First-principles data

[PBEsol] Cu2ZnBr2I2 (P1): bulk modulus K = 25 GPa
[SevenNet-l3i5 (machine-learned potential)] intermetallic LaAuCu₂ (Cmcm, #63): bulk modulus K = 90 GPa
[r²SCAN] intermetallic Sc₄Pd₂AgIn (R-3m, #166): bulk modulus K = 99 GPa
[r²SCAN] YMo₂Si₂C (P4/mmm, #123): bulk modulus K = 186 GPa
[r2SCAN+rVV10] LiPtIn2 (Fm-3m): bulk modulus K = 106 GPa
[HSE06] intermetallic TiZn₂Sn (P4/mmm, #123): bulk modulus K = 102 GPa
[r2SCAN+rVV10] C24H16Cl2Cu2N2O2 (P-1): bulk modulus K = 19 GPa
[r²SCAN] intermetallic TiVIr₂ (Cmcm, #63): bulk modulus K = 253 GPa
[r2SCAN+rVV10] Ta9As (P4/nmm): bulk modulus K = 165 GPa
[r²SCAN] ordered TiIn₀.₂Ga₀.₈ (P4/mmm, #123): bulk modulus K = 122 GPa
[r²SCAN] FePd2 (Pnma): bulk modulus K = 182 GPa
[r2SCAN+rVV10] LaPoCl (P4/nmm, #129): bulk modulus K = 58 GPa
[r²SCAN] Sm-type Y (R-3m): bulk modulus K = 41 GPa [observed: Y (hcp, P63/mmc): bulk modulus = 40 GPa (equation of state fit)]
[r²SCAN] TaNiH3 (Cmcm): bulk modulus K = 210 GPa
[PBEsol] intermetallic Ti₂MnFeRu₄ (I4/mmm, #139): bulk modulus K = 235 GPa
[r2SCAN+rVV10] La₆Ge₂SbTe₃ (C2/m, #12): bulk modulus K = 58 GPa
[SevenNet-l3i5+D3(BJ) (machine-learned potential)] barium calcium palladium oxide BaCaPd₂O₆ (Amm2, #38): bulk modulus K = 126 GPa
[r²SCAN] strontium copper arsenide SrCu₄As₃ (P4/mmm, #123): bulk modulus K = 88 GPa
[r²SCAN] ZrNiGe2 (P4/nmm): bulk modulus K = 132 GPa
[r²SCAN] intermetallic ScPdPtCu (I-4m2, #119): bulk modulus K = 163 GPa
[r²SCAN] intermetallic ZrMnFe (Cmcm, #63): bulk modulus K = 105 GPa
[r²SCAN] calcium rhodium tin germanide Ca₂Rh₄Sn₃Ge (P-4m2, #115): bulk modulus K = 109 GPa
[r²SCAN] intermetallic La₃CoIn (P6₃/mmc, #194): bulk modulus K = 43 GPa
[PBEsol] cobalt thallium arsenide Co₂TlAs₂ (I4/mmm, #139): bulk modulus K = 63 GPa
[r²SCAN] MnIr5 (P2/m): bulk modulus K = 313 GPa
[HSE06] CaMn2Si2N (I4/mmm) (remark: not the ground state; doubtful): bulk modulus K = 74 GPa
[r²SCAN] Na₄C₄As (R-3m, #166): bulk modulus K = 44 GPa
[r²SCAN] strontium iridium oxide Sr₃Ir₂O₇ (P2/c, #13): bulk modulus K = 153 GPa [observed: Sr3Ir2O7 (I4/mmm): bulk modulus = 157 GPa (298 K, synchrotron powder XRD in diamond anvil cell)]
[r²SCAN] DyMoO₄Br (P-1, #2): bulk modulus K = 39 GPa
[r²SCAN] Mg3CrAu12 (P4/mmm): bulk modulus K = 129 GPa
[r²SCAN] chromium nickel arsenide CrNi₃As₄ (P2/m, #10): bulk modulus K = 129 GPa
[r2SCAN+D3(BJ)] ordered TiBr₂.₅Cl₀.₅ (Amm2, #38): bulk modulus K = 16 GPa